Calculated properties

crystal; symmetry; case; experiment; method; remark; result
tetragonal La2YSi2; P4/mbm; (100)-oriented surface, La-terminated, with Si beneath; -; r2SCAN; -; displacement of surface lanthanum atoms away from the middle of the slab -0.03 angstrom
monoclinic CsBiSe2; C2/c; light: 520, lifetime: 1, gap: HSE06, bands: semilocal; -; AMSET (on r2SCAN's bands); -; "electron mobility (μe) of the cell's absorber 6.6 cm²/(V s); hole mobility (μh) of the cell's absorber 0.8 cm²/(V s)"
orthorhombic HgCd3S4; Pmn2_1; holes; -; r2SCAN with spin–orbit coupling; -; "peak thermoelectric power factor per relaxation time at 300 K 11 ×10¹⁰ W/(m K² s); peak thermoelectric power factor per relaxation time at 600 K 30 ×10¹⁰ W/(m K² s); peak thermoelectric power factor per relaxation time at 900 K 49 ×10¹⁰ W/(m K² s)"
rhombohedral Sr5In9; R-3m; -; -; r2SCAN; -; "Bader partial charge averaged over Sr sites 1.30 e; Bader partial charge averaged over In sites -0.72 e"
zinc blende-type BAs(110)/Pt(001) interface; -; -; -; r2SCAN+rVV10 with HSE06 band edges; -; Schottky barrier height for electrons 1.50 eV
monoclinic AgBi2NbO6; P2_1/c; -; -; r2SCAN; -; "elastic stiffness constant C44 65.6 GPa; elastic stiffness constant C55 53.9 GPa; elastic stiffness constant C66 33.6 GPa; elastic stiffness constant C15 4.5 GPa; elastic stiffness constant C25 -4.9 GPa; elastic stiffness constant C35 10.9 GPa"
tetragonal Zn4AsPI2; I-4; -; -; r2SCAN+rVV10; -; "ab-plane effective electron mass 0.16 m0; electron mass parallel to the c-axis 0.18 m0"
tetragonal TaNi12Ge3; P4/mmm; -; -; r2SCAN; -; "per-atom electron population of the occupied Ta(5d) states 4.1; Ta 5d-band center vs. EF (occupied states) -3.98 eV; per-atom electron population of the occupied Ni(3d) states 8.9; Ni 3d-band center vs. EF (occupied states) -2.28 eV; per-atom electron population of the occupied Ge(4s) states 1.5; Ge 4s-band center vs. EF (occupied states) -10.03 eV"
tetragonal MgRhSn; P4/nmm; -; -; r2SCAN; -; "unscreened Drude plasma energy 4.60 eV; lowest principal unscreened plasma frequency 4.45 eV; lowest plasmon energy 14.61 eV; negative of the ratio of the real to the imaginary part of the permittivity at 633 nm 0.02; solar-weighted absorptance of an optically thick sample 45 %; visible light transmittance of a 10 nm film 28 %"
monoclinic PtGeSe4; C2/m; -; -; r2SCAN with spin–orbit coupling; The undoped crystal's own electrons and holes change the coefficient by 10 μV/K or more up to 10¹⁸ per cm³ at 600 K and up to 10¹⁹ at 900 K, and the second set's often at heavier doping and lower temperature too. Those values hang on the gap, and on giving electrons and holes the same relaxation time. r2SCAN usually makes a gap too narrow. HSE06 gives these bands a gap of 0.94 eV; "intrinsic conductivity per unit relaxation time (σ/τ) at T = 600 K 0.016 ×10¹⁸ per Ω m s; intrinsic conductivity per unit relaxation time (σ/τ) at T = 900 K 0.26 ×10¹⁸ per Ω m s"
rhombohedral Cs3In2Cl9; R-3c; -; -; r2SCAN+rVV10; -; "electron effective mass mn* (density of states) 0.62 m0; effective density of states for electrons at T = 300 K 1.2e+19 per cm³; energy difference between the first and second conduction bands 0.24 eV; effective mass of a hole (m*h) 3.5 m0; DOS effective mass m*_DOS (holes) 4.0 m0; effective valence band density of states (300 K) 2e+20 per cm³"
InCr3Se3; P63/m; -; -; r2SCAN; -; "abs(CQ) for Cr 9.38 MHz; position of the highest-frequency peak in the chromium NQR spectrum 5.16 MHz; EFG Vzz (Se) -5.15 ×10²¹ V/m²; EFG asymmetry parameter η at the Se site 0.24"
LiHCO3; P-1; -; -; r2SCAN+rVV10; -; "E_hull 0.0 meV atom⁻¹; cohesive energy (E_coh) 5.02 eV per atom; mass density 1.98 g/cc"
tetragonal K4NiO4; P4_2/nmc; -; -; r2SCAN+U; -; V/N 18 A^3/atom
tetragonal MgPt4ZnSb; P4/mmm; -; -; PET-OMat-S (machine-learned potential); -; K0 144 GPa
CeHf7O16; P1; -; -; Boltzmann equation in r2SCAN; -; "coherence fraction κC/(κP + κC) at 300 K from r2SCAN BTE calculations 10.89 %; κL anisotropy (max/min) at 300 K from the r²SCAN phonon BTE 1.20; minimum over directions of the lattice thermal conductivity κl at 300 K from r2SCAN Boltzmann transport 5.37 W m⁻¹ K⁻¹; mean phonon Γ/ω (r2SCAN, 300 K) 2.1 %; lattice thermal conductivity (κxx + κyy + κzz)/3 at 300 K (r2SCAN, BTE) 5.90 W m⁻¹ K⁻¹"
hexagonal Tb3CuSnS7; P6_3; -; -; r2SCAN; -; "largest longitudinal piezoelectric stress constant 0.90 C m⁻²; maximum d33 over all directions 21.0 pC/N; largest shear piezoelectric strain coefficient 22.8 pC/N; hydrostatic charge coefficient dh (absolute value) 6.6 pC/N; largest longitudinal piezoelectric voltage constant 141 mV m/N; largest squared thickness coupling factor 7.6 %"
monoclinic CsAgBi2O4; C2/m; -; -; r2SCAN+rVV10; -; "E_hull 62 meV atom⁻¹; cohesive energy (E_coh) 3.72 eV per atom; mass density 7.07 g/cc; heat of formation with spin-orbit effects included -1.060 eV per atom"
tetragonal Li2GeF6; P4_2/mnm; Ge self-interstitial; -; r2SCAN with HSE06 band edges; further charges may be stable; "transition level ε(4+/2+) measured from the VBM 2.67 eV; transition level ε(4+/2+) measured down from the CBM 6.14 eV; transition level ε(2+/0) measured from the VBM 5.72 eV; transition level ε(2+/0) measured down from the CBM 3.09 eV"
ZrSi2; P21/m; -; ZrSi2 (Cmcm): volume = 16.71 Å³/atom (diffraction); PBEsol; -; V/N 16 A^3/atom
triclinic C11H9N3; P-1; -; -; r2SCAN+rVV10; -; "nearest-neighbour bond length d(C–H) 1.08 angstrom; nearest-neighbour bond length d(C–N) 1.16 angstrom; shortest C–C distance 1.37 angstrom"
Sc2InAlC; P4/mmm; -; -; r2SCAN; -; formation energy from the elements -0.6 eV per atom
tetragonal BaAu2SnSb; I-4m2; -; -; r2SCAN+rVV10; -; "spectral width of the hyperbolic regime 0.00 eV; average interband dielectric loss factor ε″ over the 800–2500 nm band 42"
monoclinic KCuAl2Te4; C2/c; -; -; r2SCAN; -; total magnetic moment per atom 0.0 Bohr magnetons per atom
cubic Sr2RuH6; Fm-3m; (001)-plane biaxial strain: +2%; -; r2SCAN; -; "energy difference ΔE with respect to the unstrained lattice 3.610 meV atom⁻¹; average in-plane normal stress (+ tensile, − compressive) 2.311 GPa"
hexagonal Pd6GeSb2; P-62m; -; -; r2SCAN; -; maximum ρλ over the transport axes 16.6 ×10⁻¹⁶ Ω m²
monoclinic Mn2CrO5; P2/c; -; -; r2SCAN+U; -; calculated Eg (direct) 0.58 eV
orthorhombic Pt5Cu2Ga; Pbam; -; -; r2SCAN; -; electronic density of states N(EF) with SO coupling 0.58 per eV per atom
AlB2-type MgB2; P6/mmm; -; superconducting temperature = 39 K (hexagonal); anisotropic Eliashberg theory in r2SCAN; -; r2SCAN superconducting critical temperature from the anisotropic Eliashberg equations 38.6 K
glassy Se-As-Sb (17 at.% As and 13 at.% Sb, balance Se); -; -; -; r2SCAN+rVV10; "a learned potential made the glass; this method failed its lab check; its conductivities tend to be low"; "thermal conductivity (Allen-Feldman, 300 K) 0.148 W m⁻¹ K⁻¹; thermal diffusivity (300 K) 0.110 mm²/s"
monoclinic CdTe2O5; C2/c; -; -; PBEsol; doubtful; reciprocal of the direction-averaged inverse hole effective mass 2.636 m0
Bi-II; -; -; -; r2SCAN+rVV10; -; formation energy from the elements 0.1 eV per atom